Calculated properties

tetragonal ZnPd₄La₂Ge₃ (space group No. 115) by r2SCAN → unscreened Drude plasma frequency ħω_p 3.96 eV, smallest eigenvalue of the unscreened plasma frequency tensor 3.21 eV, position of the lowest plasmon resonance 12.83 eV, plasmonic figure of merit −ε′/ε″ at 633 nm 0.21, solar-weighted absorptance of an optically thick sample 41 %, visible light transmittance of a 10 nm film 35 %
tetragonal In₅N₂As₃ (space group No. 119) by PET-OMat-S (machine-learned potential) → VRH shear modulus G 28.98 GPa, Young's modulus E in the Hill approximation 76.07 GPa, elastic stiffness constant C11 115.8 GPa, elastic stiffness constant C12 39.52 GPa, elastic stiffness constant C13 55.27 GPa, elastic stiffness constant C33 80.76 GPa
tetragonal NiSb₂O₄ (space group No. 135) by r2SCAN+U → shear modulus 22 GPa, Young's modulus (Y) 59 GPa
monoclinic Nb₃HfMg₂N₆ (space group No. 12) by r2SCAN → unscreened Drude plasma frequency ħω_p 3.42 eV, smallest eigenvalue of the unscreened plasma frequency tensor 2.33 eV, position of the lowest plasmon resonance 15.75 eV, plasmonic figure of merit −ε′/ε″ at 633 nm 0.43, solar-weighted absorptance of an optically thick sample 52 %
monoclinic Rh₃Ta₂MgSb₃ (space group No. 9) by HSE06 → calculated band gap 1.5 eV
monoclinic Al₇Ga₄Pu₃ (space group No. 12) by r2SCAN → mean net atomic charge of Pu from Bader analysis 1.03 e, mean net atomic charge of Ga from Bader analysis -1.75 e, mean net atomic charge of Al from Bader analysis 0.56 e
Pb2TmSbO6 (space group C2/c) by r2SCAN → shear modulus 65.9 GPa, Young's modulus (Y) 169 GPa, Poisson's ratio 0.28, theoretical density 9.41 g/cc, bulk modulus 126 GPa, A^U 0.28
hexagonal ZnCaSi (space group No. 194) by r2SCAN+SOC (remark: The undoped crystal's own electrons and holes change the coefficient by 10 μV/K or more up to 10²⁰ per cm³ at 300 K, up to 10²⁰ at 600 K and up to 10²⁰ at 900 K, and the second set's often at heavier doping and lower temperature too. Those values, of which some even have their sign reversed, hang on the overlap, and on giving electrons and holes the same relaxation time. r2SCAN can close a real gap. HSE06 gives these bands no gap) → electrical conductivity per relaxation time σ/τ of the undoped material at 300 K 48 ×10¹⁸ per Ω m s, electrical conductivity per relaxation time σ/τ of the undoped material at 600 K 53 ×10¹⁸ per Ω m s, electrical conductivity per relaxation time σ/τ of the undoped material at 900 K 61 ×10¹⁸ per Ω m s
monoclinic MnAgK₂Br₆ (space group No. 14) by r2SCAN+U+rVV10 → enthalpy of formation -1.3 eV atom⁻¹
Sr2WO5 (space group P21/c) by r2SCAN → total magnetic moment per atom 0.0 μB per atom
nickel (111)/fluorite-structured calcium fluoride (111) interface by r2SCAN+rVV10 (remark: this method failed a lab check: a work of adhesion's change between two substrates) → work of separation W_sep 0.530 J m-2, adhesion energy Wad (capped at twice the metal's surface energy) 0.532 J m-2, Young–Dupré contact angle 142 deg
orthorhombic Ag2SO4 (space group Fddd), neutral O vacancy, O-rich by r2SCAN → defect formation enthalpy ΔHf 2.6 eV
CrB-type nickel monoboride by vdW-DF-cx → density of states within about 0.2 eV of the Fermi energy 0.291 states/eV per atom, avg. Fermi velocity vF 4.708 10⁵ m/s
Fr2NaCmF6 (space group Fm-3m) by r2SCAN → E_hull 0.0 meV per atom, theoretical density 6.94 g/cc, M_tot 7 μB per formula unit, spin-orbit-corrected formation energy per atom -3.423 eV atom⁻¹
monoclinic Cu₂PdLa₂ (space group No. 12) by r2SCAN → elastic tensor component C46 -0.2 GPa
monoclinic TiGeTe₆ (space group No. 12), Sb substituting for Te, site 4i at 0.09 0 0.12, in the growth that favours it most by r2SCAN+rVV10 with HSE06 band edges (remark: further charges may be stable) → E_form at the VBM (q = +1) 0.33 eV, E_form at the VBM (q = -1) 0.73 eV
Cd2ZnTe3 (space group Cc) by r2SCAN+rVV10 → elastic tensor component C11 72.2 GPa, elastic tensor component C12 34.8 GPa, elastic tensor component C13 29.7 GPa, elastic tensor component C22 72.8 GPa, elastic tensor component C23 30.2 GPa, elastic tensor component C33 75.9 GPa
orthorhombic Au₃Fe (space group No. 59) by LDA → total magnetic moment per atom 0.8 μB per atom [experiment: Au3Fe (alloy, Fm-3m): saturation moment per atom = 0.725 μB]
tetragonal Al₂Ni₃Si (space group No. 123) by r2SCAN → theoretical density 6.254 g/cc, average nearest-neighbour interatomic distance 2.424 Å, lattice parameter a 2.840 Å, lattice constant c 8.496 Å, mean first-shell distance at the Ni site 2.578 Å
Cmc21 Cs2Se3(010) on Fd-3m Si(110), fit 2 by r2SCAN+rVV10 with HSE06 band edges → valence-band edge of the film above that of the substrate -0.798 eV, conduction-band edge of the film above that of the substrate -0.275 eV
monoclinic PtZnNa₂O₄ (space group No. 13), (100) surface plane by r2SCAN → surface energy 1.2 J m-2
trigonal HgCuKF₆ (space group No. 149) by r2SCAN → magnitude of the Cu spin magnetic moment with spin-orbit coupling 1.21 μ_B, spin contribution to the total magnetic moment with SOC 2.00 μB per formula unit
monoclinic Sn₂UNa₃Se₆ (space group No. 12) by HSE06 → calculated min. direct gap 1.22 eV
rhombohedral Ga₂ZnPtSc₄ (space group No. 166) by r2SCAN → unscreened Drude plasma frequency ħω_p 3.61 eV, position of the lowest plasmon resonance 13.68 eV, solar-weighted absorptance of an optically thick sample 47 %, visible light transmittance of a 10 nm film 28 %, hyperbolic bandwidth 0.00 eV, avg. Im ε_inter for λ from 800 to 2500 nm 26
orthorhombic Bi₂SbSe₄ (space group No. 74) by LDA → density of states within about 0.4 eV of the Fermi energy 0.344 states/eV per atom
Sr2PtAs2 (space group C2/m) by r2SCAN+rVV10 → enthalpy of formation -1.2 eV atom⁻¹
tetragonal Ga₃Zn₄MgBa₂ (space group No. 115) by r2SCAN → total magnetic moment per atom 0.0 μB per atom
rhombohedral CdPbLi₂Br₆ (space group No. 146) by r2SCAN+rVV10 → E_hull 37 meV per atom, cohesive energy (E_coh) 2.94 eV atom⁻¹, theoretical density 4.95 g/cc, spin-orbit-corrected formation energy per atom -1.257 eV atom⁻¹
monoclinic Al₃Pt₂Sr (space group No. 12) by r2SCAN → mean net atomic charge of Sr from Bader analysis 1.39 e, mean net atomic charge of Pt from Bader analysis -3.36 e, mean net atomic charge of Al from Bader analysis 1.78 e
CoRu2Al3 (space group P4/mmm) by r2SCAN (remark: The state that began with all its spins parallel has lost its moments, and lies 16 meV per spin above this order in r2SCAN, which is far less than parallel spins do in the model. So its spins don't follow the model, and none of these values can be relied on) → total magnon bandwidth W_mag 238 meV, maximum spin wave speed c_max 92 km s⁻¹
monoclinic MnTaS₄ (space group No. 10) by LDA (remark: doubtful: it includes the strain energy of another functional's geometry) → energy of mixing ΔE_mix (reference states: MnS₂ and TaS₂, both in space group R3̄m) 62.52 meV per atom
Na3Sc3GeO8 (space group R-3m) by r2SCAN shifted to the HSE06 gap → direct absorption edge (α = 1 μm⁻¹) 4.76 eV, calculated offset of the absorption onset above the band gap 0.09 eV, direct absorption edge (α = 10 μm⁻¹) 6.22 eV, direct contribution to the absorption coefficient at 589 nm 0.00 per μm, maximum theoretical PV efficiency for a 0.5-micrometer-thick absorber (direct absorption only) 0.0 %